rhombohedral Mn<sub>6</sub>Te<sub>5</sub>S [R32]; HSE06 (remark: not the ground state; doubtful: it relaxed to a cell whose proportions differ from the given one's by over 8%); highest spin magnetic moment among all atomic sites 4.675 Bohr magnetons
CoGa2S4 [I-4], spins parallel; PBEsol+U; highest spin magnetic moment among all atomic sites 2.332 Bohr magnetons
monoclinic CuI<sub>2</sub>O<sub>6</sub> [P2<sub>1</sub>/m]; LDA; highest spin magnetic moment among all atomic sites 0.001 Bohr magnetons
cubic perovskite TlNiF<sub>3</sub> [Pm-3m], ε<sub>biax</sub> = -1% in the (110) plane; Hartree-Fock (remark: doubtful: the result may have an error that comes from the set-up or the analysis); highest spin magnetic moment among all atomic sites 1.916 Bohr magnetons
orthorhombic magnesium vanadium oxide Mg<sub>2</sub>VO<sub>3</sub> [Immm], -2% [010] uniaxial strain; r2SCAN; highest spin magnetic moment among all atomic sites 2.511 Bohr magnetons; elastic strain energy 4.353 meV/atom; stress along the uniaxial loading direction (positive for tension) -7.384 GPa
orthorhombic manganese zinc fluoride Mn<sub>3</sub>ZnF<sub>8</sub> [C222]; HLE17 (remark: not the ground state); highest spin magnetic moment among all atomic sites 4.727 Bohr magnetons
orthorhombic cesium gadolinium cadmium selenide CsGdCdSe<sub>3</sub> [Cmcm]; PBEsol; highest spin magnetic moment among all atomic sites 6.921 Bohr magnetons
CrIn2SbO8 [Cmmm], on the lattice of MoIn2SbO8; HSE06; highest spin magnetic moment among all atomic sites 1.140 Bohr magnetons
orthorhombic lithium iron aluminum oxide Li<sub>2</sub>FeAlO<sub>4</sub> [Pmn2<sub>1</sub>]; HSE06; highest spin magnetic moment among all atomic sites 4.129 Bohr magnetons
cubic Ti-Co compound TiCo [Pm-3m], -3.6% [111] uniaxial strain, lateral dimensions fixed; vdW-DF (remark: doubtful); highest spin magnetic moment among all atomic sites 0.733 Bohr magnetons; elastic strain energy 14.93 meV/atom
Fe2Ga2S5 [P-3m1]; r²SCAN+rVV10 (remark: not the ground state); highest spin magnetic moment among all atomic sites 3.562 Bohr magnetons
rhombohedral SbCr<sub>2</sub>AlO<sub>6</sub> [R3]; PBEsol+U; highest spin magnetic moment among all atomic sites 2.914 Bohr magnetons
tetragonal uranium nitride chloride [P4/nmm], +2% [001] uniaxial strain; HISS; highest spin magnetic moment among all atomic sites 1.590 Bohr magnetons
cesium thallium vanadium fluoride Cs<sub>2</sub>TlVF<sub>6</sub>, film with its surfaces parallel to the (110) planes, thickness ~13 Å, Cl replacing the outermost F atoms; HSE06; highest spin magnetic moment among all atomic sites 1.651 Bohr magnetons
orthorhombic MnGeO<sub>2</sub> [Cmc2<sub>1</sub>]; SCAN+rVV10; highest spin magnetic moment among all atomic sites 4.378 Bohr magnetons
tetragonal BaLaNiRuO<sub>6</sub> [I-4]; BEEF-vdW; highest spin magnetic moment among all atomic sites 1.965 Bohr magnetons
trigonal calcium indium vanadium fluoride CaInVF<sub>6</sub> [P312]; PBEsol; highest spin magnetic moment among all atomic sites 1.606 Bohr magnetons
Rb2IrO2F4 [C2/m], (110) surface, 10.3 Å film; r2SCAN; highest spin magnetic moment among all atomic sites 0.358 Bohr magnetons
orthorhombic zirconium chromium antimonide ZrCrSb [Pnma], +0.8% [010] uniaxial strain; PBEsol+U; highest spin magnetic moment among all atomic sites 3.851 Bohr magnetons
hexagonal vanadium molybdenum selenide VMoSe<sub>4</sub> [P-6m2]; LDA; highest spin magnetic moment among all atomic sites 0.000 Bohr magnetons
rhombohedral Na<sub>2</sub>MnTeO<sub>6</sub> [R3], ↑↓↑↓ spin stacking of (10-10) planes; r2SCAN; highest spin magnetic moment among all atomic sites 2.821 Bohr magnetons; energy relative to the FM-initialized state -1.77 meV per Mn atom
tetragonal USTe [P4/nmm]; HSE06; highest spin magnetic moment among all atomic sites 2.050 Bohr magnetons
Ta2VO6 [P42/mnm]; GAM (remark: not the ground state); highest spin magnetic moment among all atomic sites 2.464 Bohr magnetons
tetragonal Sr<sub>2</sub>Fe<sub>2</sub>OS<sub>2</sub>Cl<sub>2</sub> [I4/mmm]; HSE06; highest spin magnetic moment among all atomic sites 3.571 Bohr magnetons
orthorhombic manganese tin sulfide Mn<sub>2</sub>SnS<sub>4</sub> [Cmmm], sheared by +1.5% between the [010] and [100] axes; rev-vdW-DF2+SOC; highest spin magnetic moment among all atomic sites 4.164 Bohr magnetons; maximum absolute site-resolved orbital moment m<sub>orb</sub> 0.007 Bohr magnetons
trigonal sodium chromium disulfide [P-3m1]; PBEsol+U+SOC; highest spin magnetic moment among all atomic sites 3.228 Bohr magnetons; maximum absolute site-resolved orbital moment m<sub>orb</sub> 0.022 Bohr magnetons; vs experiment: NaCrS2 (O3-type layered, rhombohedral, R-3m): ordered moment = 3 μB (for Cr, quoted experimental value)
rhombohedral rubidium chromium fluoride RbCrF<sub>6</sub> [R-3], (0001) biaxial strain, ε<sub>∥</sub> = -3.6%, ε<sub>⊥</sub> = 0; HSEsol; highest spin magnetic moment among all atomic sites 0.885 Bohr magnetons; elastic strain energy 4.456 meV/atom; average in-plane normal stress (+ tensile, − compressive) -1.453 GPa
monoclinic potassium sodium plutonium chloride KNaPuCl<sub>6</sub> [Cm]; r2SCAN; highest spin magnetic moment among all atomic sites 4.330 Bohr magnetons
rhombohedral manganese(III) fluoride [R-3c], with the lattice vectors of CoF<sub>3</sub>; HSE06; highest spin magnetic moment among all atomic sites 3.891 Bohr magnetons; vs experiment: unstrained MnF3 (monoclinic, C2/c): ordered moment = 4 μB (for Mn, neutron diffraction)
orthorhombic copper manganese zirconium selenide Cu<sub>2</sub>MnZrSe<sub>4</sub> [Fmm2]; PBEsol+SOC; highest spin magnetic moment among all atomic sites 4.044 Bohr magnetons; maximum absolute site-resolved orbital moment m<sub>orb</sub> 0.016 Bohr magnetons
CrWMn2O8 [C2/m], 2 + 2 superlattice; r²SCAN+rVV10; highest spin magnetic moment among all atomic sites 4.288 Bohr magnetons
Mg2Ru3O8 [C2/m]; HSEsol; highest spin magnetic moment among all atomic sites 1.331 Bohr magnetons